{"compound": "Ir3Sm5", "space_group": "P4/ncc", "method": "r2SCAN", "remark": "4f levels left out", "states at Fermi level [per eV per atom]": 0.66, "unenhanced Sommerfeld coefficient [mJ/(mol K²)]": 12.40, "density [g/cm³]": 11.12, "states at Fermi level with spin-orbit coupling [per eV per atom]": 0.68}
{"compound": "CrNa2Sb2S6", "space_group": "C2/m", "method": "r2SCAN", "energy above hull [meV/atom]": 58, "cohesive energy [eV/atom]": 3.36, "states at Fermi level [per eV per atom]": 0.30, "unenhanced Sommerfeld coefficient [mJ/(mol K²)]": 7.8, "density [g/cm³]": 3.59, "formation energy with spin-orbit coupling [eV/atom]": -0.764}
{"compound": "Ir2CaSi2", "space_group": "Pnma", "method": "r²SCAN, harmonic, at constant volume", "harmonic heat capacity at 298 K by r2SCAN [J/(mol K)]": 111.5}
{"compound": "Al3RhTi12", "space_group": "P4/mmm", "method": "r2SCAN", "energy above hull [meV/atom]": 82, "cohesive energy [eV/atom]": 4.79, "states at Fermi level [per eV per atom]": 1.08, "unenhanced Sommerfeld coefficient [mJ/(mol K²)]": 40.6, "density [g/cm³]": 4.80}
{"compound": "V8Rh", "space_group": "I4/mmm", "method": "r2SCAN", "energy above hull [meV/atom]": 2, "cohesive energy [eV/atom]": 4.95, "states at Fermi level [per eV per atom]": 1.14, "unenhanced Sommerfeld coefficient [mJ/(mol K²)]": 24.12, "density [g/cm³]": 7.13}
{"compound": "Ti8N3O2(110) slab", "space_group": "C2/m", "system": "thickness t = 5.0 Å", "method": "PBEsol+DMFT", "electronic heat capacity coefficient γ [mJ/(mol K²)]": 38.70}
{"compound": "amorphous Sb18Ge15Se67", "method": "r²SCAN+rVV10", "remark": "a learned potential made the glass", "vibrational entropy at 300 K [k_B per atom]": 5.11, "zero-point energy [meV/atom]": 25.4}
{"compound": "Ti4CO(110) slab", "space_group": "I4_1md", "system": "thickness t = 4.9 Å", "method": "PBEsol+DMFT", "electronic heat capacity coefficient γ [mJ/(mol K²)]": 25.434}
{"compound": "Ni2ScSiH", "space_group": "Cmcm", "method": "r2SCAN", "energy above hull [meV/atom]": 2, "cohesive energy [eV/atom]": 4.78, "states at Fermi level [per eV per atom]": 0.33, "unenhanced Sommerfeld coefficient [mJ/(mol K²)]": 3.85, "density [g/cm³]": 5.57}
{"compound": "RhCoVGe", "space_group": "I-4m2", "method": "r2SCAN", "energy above hull [meV/atom]": 89, "cohesive energy [eV/atom]": 5.00, "states at Fermi level [per eV per atom]": 0.34, "unenhanced Sommerfeld coefficient [mJ/(mol K²)]": 3.24, "density [g/cm³]": 9.36}
{"compound": "Mo2Co3Si4", "space_group": "Imm2", "system": "(010) surface, 11.6 Å film", "method": "PBEsol+DMFT", "electronic heat capacity coefficient γ [mJ/(mol K²)]": 9.036}
{"compound": "Zr2V2Se7Te", "space_group": "Pm", "method": "PBEsol+DMFT", "electronic heat capacity coefficient γ [mJ/(mol K²)]": 63.55}
{"compound": "Mo8W3V", "space_group": "Immm", "method": "r2SCAN", "energy above hull [meV/atom]": 2, "cohesive energy [eV/atom]": 6.18, "states at Fermi level [per eV per atom]": 0.49, "unenhanced Sommerfeld coefficient [mJ/(mol K²)]": 13.8, "density [g/cm³]": 12.22, "formation energy with spin-orbit coupling [eV/atom]": -0.036}
{"compound": "Yb3PbO", "space_group": "Pm-3m", "method": "r2SCAN", "energy above hull [meV/atom]": 0.0, "cohesive energy [eV/atom]": 4.06, "states at Fermi level [per eV per atom]": 0.29, "unenhanced Sommerfeld coefficient [mJ/(mol K²)]": 3.35, "density [g/cm³]": 11.22, "formation energy with spin-orbit coupling [eV/atom]": -1.695}
{"compound": "AgTi", "space_group": "Pmma", "method": "PBEsol+DMFT", "electronic heat capacity coefficient γ [mJ/(mol K²)]": 13.200}
{"compound": "GaNb2C MAX phase", "space_group": "P6_3/mmc", "method": "PBEsol+DMFT", "electronic heat capacity coefficient γ [mJ/(mol K²)]": 4.692}
{"compound": "InNi3Ge2", "space_group": "P6/mmm", "method": "r2SCAN", "energy above hull [meV/atom]": 0.0, "cohesive energy [eV/atom]": 4.29, "states at Fermi level [per eV per atom]": 0.27, "unenhanced Sommerfeld coefficient [mJ/(mol K²)]": 3.84, "density [g/cm³]": 8.20}
{"compound": "CoLaSi", "space_group": "P4/nmm", "method": "r²SCAN+rVV10", "isochoric heat capacity (50 K) [J/(mol K)]": 17.1, "isochoric heat capacity (100 K) [J/(mol K)]": 39.9, "isochoric heat capacity (200 K) [J/(mol K)]": 60.9, "isochoric heat capacity (298 K) [J/(mol K)]": 67.8, "isochoric heat capacity (600 K) [J/(mol K)]": 72.9, "isochoric heat capacity (1000 K) [J/(mol K)]": 74.1}
{"compound": "Heusler InNi2Mg", "method": "PBEsol+DMFT", "electronic heat capacity coefficient γ [mJ/(mol K²)]": 6.516}
{"compound": "CrRh3Ga2", "space_group": "Cmmm", "method": "r2SCAN", "energy above hull [meV/atom]": 27, "cohesive energy [eV/atom]": 4.81, "states at Fermi level [per eV per atom]": 0.68, "unenhanced Sommerfeld coefficient [mJ/(mol K²)]": 9.60, "density [g/cm³]": 10.15}
{"compound": "IrMn2N", "space_group": "P-6m2", "method": "r2SCAN", "energy above hull [meV/atom]": 137, "cohesive energy [eV/atom]": 4.98, "states at Fermi level [per eV per atom]": 0.48, "unenhanced Sommerfeld coefficient [mJ/(mol K²)]": 4.52, "density [g/cm³]": 11.58, "formation energy with spin-orbit coupling [eV/atom]": -0.391}
{"compound": "NbAu2", "space_group": "P6/mmm", "method": "PBEsol+DMFT", "electronic heat capacity coefficient γ [mJ/(mol K²)]": 2.349}
{"compound": "K3Cr2HfSe6", "space_group": "C2/m", "method": "r²SCAN+rVV10", "energy above hull [meV/atom]": 28, "cohesive energy [eV/atom]": 4.02, "states at Fermi level [per eV per atom]": 0.48, "unenhanced Sommerfeld coefficient [mJ/(mol K²)]": 13.4, "density [g/cm³]": 4.94, "formation energy with spin-orbit coupling [eV/atom]": -1.256}
{"compound": "AlSbO4", "space_group": "I4_1md", "method": "r²SCAN, quasi-harmonic to first order, at constant pressure, with the electrons' part, if any", "heat capacity at constant pressure at 300 K by r2SCAN [J/(mol K)]": 102.6}
{"compound": "CuCoY2", "space_group": "Amm2", "method": "r2SCAN", "energy above hull [meV/atom]": 54, "cohesive energy [eV/atom]": 4.34, "states at Fermi level [per eV per atom]": 0.70, "unenhanced Sommerfeld coefficient [mJ/(mol K²)]": 6.60, "density [g/cm³]": 5.94}
{"compound": "TlIO3", "space_group": "R3m", "method": "r2SCAN", "vibrational entropy (50 K) [J/(mol K)]": 42.0, "vibrational entropy (100 K) [J/(mol K)]": 84.5, "vibrational entropy (200 K) [J/(mol K)]": 141.0, "vibrational entropy (298 K) [J/(mol K)]": 180.5, "vibrational entropy (600 K) [J/(mol K)]": 258.5, "vibrational entropy (1000 K) [J/(mol K)]": 319.5, "experiment": "standard entropy 176.6 J/(mol K) (298.15 K, evaluated thermochemical data)"}
{"compound": "Ga3Ta5", "space_group": "I4/mcm", "method": "r2SCAN", "heat capacity at constant pressure at 300 K [J/(mol K)]": 194.4, "specific heat at 300 K [J/(g K)]": 0.175, "electrons part of heat capacity [J/(mol K)]": 3.2}
{"compound": "ScMn2BC", "space_group": "Cmcm", "method": "r2SCAN", "energy above hull [meV/atom]": 43, "cohesive energy [eV/atom]": 5.27, "states at Fermi level [per eV per atom]": 0.41, "unenhanced Sommerfeld coefficient [mJ/(mol K²)]": 4.85, "density [g/cm³]": 5.42}
{"compound": "La7Ni3", "space_group": "P63mc", "method": "r2SCAN", "isochoric heat capacity (50 K) [J/(mol K)]": 163, "isochoric heat capacity (100 K) [J/(mol K)]": 221, "isochoric heat capacity (200 K) [J/(mol K)]": 242, "isochoric heat capacity (298 K) [J/(mol K)]": 246, "isochoric heat capacity (600 K) [J/(mol K)]": 249, "isochoric heat capacity (1000 K) [J/(mol K)]": 249}
{"compound": "GaCo3Sc2", "space_group": "P6_3/mmc", "method": "PBEsol+DMFT", "electronic heat capacity coefficient γ [mJ/(mol K²)]": 19.596}
{"compound": "Sc4Co2Ru", "space_group": "R-3m", "method": "r2SCAN", "energy above hull [meV/atom]": 169, "cohesive energy [eV/atom]": 4.77, "states at Fermi level [per eV per atom]": 0.78, "unenhanced Sommerfeld coefficient [mJ/(mol K²)]": 12.88, "density [g/cm³]": 5.42}
{"compound": "AlNb2Sb3", "space_group": "P-4m2", "method": "r2SCAN", "energy above hull [meV/atom]": 24, "cohesive energy [eV/atom]": 4.35, "states at Fermi level [per eV per atom]": 0.19, "unenhanced Sommerfeld coefficient [mJ/(mol K²)]": 2.76, "density [g/cm³]": 7.81, "formation energy with spin-orbit coupling [eV/atom]": -0.334}